DFT results

With r²SCAN, we obtain for A-site-ordered perovskite Co$_2$LaBaO$_6$ [P4/mmm] a net moment of 0.47 μB per atom. As measured, Co2LaBaO6 (P4/mmm) has a saturation moment per atom of 0.4 μB (5 K, SQUID magnetometry).
With r²SCAN+rVV10, we obtain for Rb2Tl2PdSn2Te9 [Fmmm] a net moment of 0.00 μB per atom.
Calculations on Co4Pd4Ni [I4/mmm] with PBEsol yield a net moment of 1.04 μB per atom.
Calculations on PuYRa$_2$O$_6$ [Fm$\bar{3}$m] with r²SCAN yield a net moment of 0.00 μB per atom.
With r²SCAN, we obtain for SnInY$_4$O [Cmcm] a net moment of 0.11 μB per atom.
With r²SCAN, we obtain for HoBa$_2$Cl$_7$ [P2$_1$/c] (remark: 4f moments left out) a net moment of 0.00 μB per atom.
Calculations on PbO (lead(II) oxide) [Im$\bar{3}$] with HSE06 yield a net moment of 0.00 μB per atom.
With r²SCAN+rVV10, we obtain for AlNaTe$_2$ [I4/mcm] a net moment of 0.00 μB per atom.
Calculations on Ag$_2$La$_5$Sb [I4/mcm] with r²SCAN yield a net moment of 0.18 μB per atom.
With r²SCAN, we obtain for Nb2CoB2 [Immm] a net moment of 0.00 μB per atom.
With PBEsol, we obtain for Tc$_2$NbSi [P4$_2$/n] a net moment of 0.00 μB per atom.
With r²SCAN, we obtain for ZnMnCl$_2$ [C2/m] (lattice fixed to that of MnHgCl$_2$) a net moment of 0.00 μB per atom.
With r²SCAN+U, we obtain for Co(BF4)F [C2/c] a net moment of 0.00 μB per atom.
Calculations on Mn$_5$B$_2$P [I4/mcm] with r²SCAN yield a net moment of 1.31 μB per atom. As measured, it has a saturation moment per atom of 0.6675 μB (polycrystal, 5 K, SQUID magnetometry).
Calculations on SnZrY$_2$O$_6$ [C2] with r²SCAN yield a net moment of 0.00 μB per atom.
With r²SCANh, we obtain for Cu$_3$TaPo$_4$ [P$\bar{4}$3m] a net moment of 0.00 μB per atom.